Experimental results

Researchers measured Ca3Al2Si2 (Immm, Z = 2, diffraction) and found that its unit cell volume is 334 Å³. Researchers measured Ca2GeO4 (Pnma, Z = 4, 295 K, diffraction) and found that its unit cell volume is 405 Å³. Researchers measured HfPtGe (Pnma, Z = 4, powder XRD) and found that its unit cell volume is 199 Å³. When La4Ni3O10 (Cmce, Z = 4, diffraction) is measured, the unit cell volume is 827 Å³. When InMnO3 (hexagonal, P63cm, 30 atoms per cell) is measured, the unit cell volume is 345 Å³. When GdPdAl (Pnma, Z = 4, 295 K, XRD) is measured, the unit cell volume is 240 Å³. Researchers measured Pb5(AsO4)3Cl (mimetite, P63/m, Z = 2, neutron diffraction) and found that its unit cell volume is 678 Å³. When NbPb2Se2ClO8 (P21, 28 atoms per cell, 293 K, diffraction) is measured, the unit cell volume is 459 Å³. Researchers measured Ca3N2 (R-3c, hexagonal axes, Z = 6) and found that its unit cell volume is 553 Å³. Researchers measured BeTl2F4 (Pnma, Z = 4, 150 K, diffraction) and found that its unit cell volume is 467 Å³. Researchers measured SrCoO3 (cubic perovskite, Pm-3m, 5 atoms per cell, polycrystal, high-pressure synthesis) and found that its unit cell volume is 56 Å³. Researchers measured Tl4Te3Pb (I4/mcm, 32 atoms per cell, diffraction) and found that its unit cell volume is 1020 Å³. When TiH16C4N2Cl6 (Pnnm, 58 atoms per cell, diffraction) is measured, the unit cell volume is 725 Å³. Researchers measured Sr2Cu3O2Se2 (I4/mmm, Z = 2, powder neutron diffraction) and found that its unit cell volume is 297 Å³. When CuH12C4N2Cl4 (P43212, Z = 4, 100 K, diffraction) is measured, the unit cell volume is 1120 Å³. When Cu9Fe9S16 (mooihoekite, tetragonal, P-42m, 34 atoms per cell) is measured, the unit cell volume is 603 Å³. Researchers measured Ni5Zr (AuBe5 type, F-43m, 24 atoms per cell, powder) and found that its unit cell volume is 302 Å³. Researchers measured KH2AlF6(H2O)2 (Pa-3, 64 atoms per cell) and found that its unit cell volume is 646 Å³. When MgUB2O7 (Pbcm, 44 atoms per cell, diffraction) is measured, the unit cell volume is 564 Å³. Researchers measured (NH4)2SiF6 (K2PtCl6 type, Fm-3m, 68 atoms per cell) and found that its unit cell volume is 580 Å³. Researchers measured Ti2Be17 (Th2Ni17 type, P63/mmc, Z = 2) and found that its unit cell volume is 342 Å³. When EuNi4B (P6/mmm, 12 atoms per cell, 298 K) is measured, the unit cell volume is 150 Å³. When C7H4S (P21/c, 48 atoms per cell, 293 K, diffraction) is measured, the unit cell volume is 554 Å³. Researchers measured DyTeAs (Pnma, Z = 4, 153 K, diffraction) and found that its unit cell volume is 296 Å³. Researchers measured CaFe4Sb12 (skutterudite, Im-3, Z = 2) and found that its unit cell volume is 771 Å³. Researchers measured La4Ba2Cu2O10 (P4/mbm, Z = 1, single crystal) and found that its unit cell volume is 275 Å³. Researchers measured C5H7O4N3 (P-1, Z = 2, 173 K, diffraction) and found that its unit cell volume is 377 Å³. When CsPrHgSe3 (Cmcm, 24 atoms per cell, 153 K, diffraction) is measured, the unit cell volume is 768 Å³. When Rb (bcc, Im-3m, 2 atoms per cell, 0 K) is measured, the unit cell volume is 174 Å³. When Pd (Fm-3m, 4 atoms per cell) is measured, the unit cell volume is 59 Å³. Researchers measured UN (Fm-3m, Z = 4) and found that its unit cell volume is 117 Å³. When DyCo3B2 (P6/mmm, Z = 1, diffraction) is measured, the unit cell volume is 66 Å³.